Computed values

monoclinic RhSeF (space group C2/m) / r2SCAN+rVV10 / calculated direct gap Eg^dir 1.00 eV
orthorhombic Sr3In4Sn4 (space group Immm) / r2SCAN / ε2 at 3 eV excluding the intraband (Drude) term 16 / ε2 at 5 eV excluding the intraband (Drude) term 3.7
Cr2MnIr9 (space group P-1) / r2SCAN / Cr–Ir nearest-neighbor distance 2.65 Å / NN Ir–Ir separation 2.65 Å / Mn–Ir nearest-neighbor distance 2.67 Å
orthorhombic niobium subcarbide (space group Pnma) / vdW-DF-cx / E_f -0.57 eV/atom; vs expt.: Nb2C (Co2N type): formation enthalpy = -44.5 kcal/mol (298 K)
InPSTe2 (space group Imm2) / HSE06 (remark: doubtful: it includes the strain energy of another functional's geometry) / E_f 0.12 eV/atom
trigonal ordered Hf0.75Zr0.25S1.25Se0.75 (space group P3m1) / evGW0@r2SCAN / calculated Eg 0.94 eV
tetragonal AgBiCu2F8 (space group I422) / r2SCAN+U / main component Vzz of the EFG tensor at Ag 2.56 ×10²¹ V/m² / η of the EFG at Ag 0.00 / main component Vzz of the EFG tensor at Bi 0.41 ×10²¹ V/m² / η of the EFG at Bi 0.00 / magnitude of e²qQ/h at the Bi site 4.19 MHz / highest NQR transition frequency for Bi 0.698 MHz
luzonite-type In0.75Ga0.25As (space group P-43m), V_As, growth conditions giving the lowest defect formation energy / r2SCAN+rVV10 with HSE06 band edges / formation energy with the Fermi level at midgap 1.89 eV
Fe7Ni2Al (space group P4/mmm) / r2SCAN (remark: the magnetic order is undecided) / largest site-resolved magnetic moment 3.01 μB / spontaneous magnetization 0.00 T / abs((N_↑ − N_↓)/(N_↑ + N_↓)) at EF 0.00 % / energy advantage of parallel spin alignment over the best alternative arrangement -2 meV per magnetic atom
monoclinic LiCu5Pt6O12 (space group P2/m) / r2SCAN / E_f -0.75 eV/atom
rhombohedral K2BaBe2H8 (space group R-3m) / r2SCAN+SOC / spin-splitting energy ΔE (VB) 0.00 meV / valence-band spin-splitting constant 0.00 eV Å / conduction-band spin splitting 0.00 meV / conduction-band spin-splitting coefficient α 0.00 eV Å
tetragonal SrScHfPt2 (100) surface (space group I-4m2), d_slab = 4.5 Å / rev-vdW-DF2 / electronic density of states near the Fermi level (within about 0.2 eV) 1.013 states/eV per atom
orthorhombic tungsten telluride / rev-vdW-DF2 / a-axis lattice constant 3.501 Å / lattice constant b 6.287 Å / unit-cell edge length c 14.206 Å; vs expt.: a = 3.496, b = 6.282, c = 14.073 Å (orthorhombic Td, earlier experimental lattice parameter, on the paper's own axes)
orthorhombic WCrB (space group Pmma) / r2SCAN / electronic density of states N(EF) with SO coupling 0.40 per eV per atom / cohesive energy per atom with spin-orbit coupling (SOC) 6.03 eV/atom
orthorhombic CdSc2O4 (space group Pnma) / r2SCAN / crystallographic density Dx 5.41 g/cm^3 / ΔE vs. competing phases 58 meV/atom / cohesion energy 5.98 eV/atom
Cu7Si (space group Fm-3m), neutral Cu vacancy (next to 10 Cu and 2 Si), 32-atom cell / HSE06 / electronic density of states near the Fermi level (within about 0.4 eV) 0.203 states/eV per atom